First-principles data

When InBr (Cmcm, #63) is calculated with r2SCAN+rVV10, the crystallographic density D_x is 5.20 g/cm3, the energy relative to competing phases is -19 meV per atom and the cohesive energy E_c is 2.81 eV per atom. In experiments on it, the density is 4.96 g/cm³ (orthorhombic, 298 K).
We ran DFT (PBEsol) on AgAu3Se2 (R-3m, #166) and found that its frequency of the lowest Γ-point optical mode (negative values denote imaginary frequencies) is 45.10 cm-1.
We ran r2SCAN+rVV10 on CaCdI4 (P2/m, #10) and found that its heat of formation is -1.3 eV per atom.
When m-LiMnO2 is calculated with r2SCAN+U, the crystallographic density D_x is 4.22 g/cm3. In experiments on LiMnO2 (orthorhombic, Pmmn), the density is 4.2 g/cm³.
When GaAl3 (Pm-3m, #221) is calculated with PBEsol, at 300 K with vibrations, the atomic volume at 300 K with phonon contributions (PBEsol) is 16.79 Å³ per atom.
When AgZnGaS3 (Cm, #8) is calculated with r2SCAN with independent particles and r2SCAN's gap, at long wavelengths, the long-wavelength birefringence in the independent-particle approximation is 0.065 and the zero-frequency IPA refractive index n(0) is 2.51.
When Rb2PtSe2 (Immm, #71) (temperature: 300, bands: hse06, carriers: holes, doping: 19) is calculated with AMSET (r2SCAN's bands fitted to HSE06's, with spin-orbit coupling), the hole drift mobility along the second-best axis at T = 300 K from AMSET is 3 cm²/Vs, the fraction of hole scattering due to polar phonons in the pure crystal at 300 K is 98 %, the hole POP scattering rate at 300 K (undoped crystal) is 274.7 per ps, the hole conductivity σ_p from AMSET (10¹⁹ holes/cm³, 300 K) is 12 S/cm, the S (AMSET, p = 10¹⁹ cm⁻³, T = 300 K) is 479 μV K⁻¹ and the maximum p-type power factor along the best axis at 300 K from AMSET is 57.1 μW/(cm K²).
We ran HSE06, on the structure from r2SCAN+rVV10 on Cs2BrCl5 (P2/m, #10) and found that its optical dielectric constant ε_∞ calculated with HSE06 is 3.29.
When B2 ScAg (Pm-3m, #221) (external pressure of 2.5 GPa) is calculated with revPBE, the electronic density of states near the Fermi level (within about 0.2 eV) is 0.834 states/eV per atom and the mean magnitude of the group velocity on the Fermi surface is 4.433 10⁵ m/s.
When Sc2Mg2HgCd3 (R3m, #160) is calculated with DFT (PBEsol), the magnetic moment is 0.0 μ_B/atom.
When Mn⁴⁺ in Rb2SiF6 compressed to 4 GPa is calculated with our DFT code and PySCF (periodic CASCI), the ²E energy is 1.804 eV, the ΔE_Stokes of ⁴T_2 is 0.411 eV and the energy of the emitted photon is 1.804 eV.
We ran r2SCAN+rVV10 on CsHf2Se6 (Immm) and found that its magnetic moment is 0.0 μ_B/atom.
We ran r2SCAN+rVV10 on Ca3Fe2Ir2O12 (P1, #1) and found that its crystallographic density D_x is 6.18 g/cm3, its energy relative to competing phases is 57 meV per atom and its cohesive energy E_c is 5.33 eV per atom.
When NaNCO (R3m, #160) (biaxial ε_∥ = +1%, (0001) plane) is calculated with SevenNet-0 (machine-learned potential), the V/N is 15 Å³ per atom. When unstrained NaNCO (R3m) is measured, the volume is 13.93 Å³/atom (diffraction).
When Nb3W3Al2 (R32, #155) is calculated with DFT (PBEsol), the frequency of the lowest Γ-point optical mode (negative values denote imaginary frequencies) is 77.44 cm-1.
We ran PBE0@PBE on Ca6N2PSb (P4/mmm) (on the lattice of Ca6N2PAs) and found that its theoretical band gap is 2.1 eV.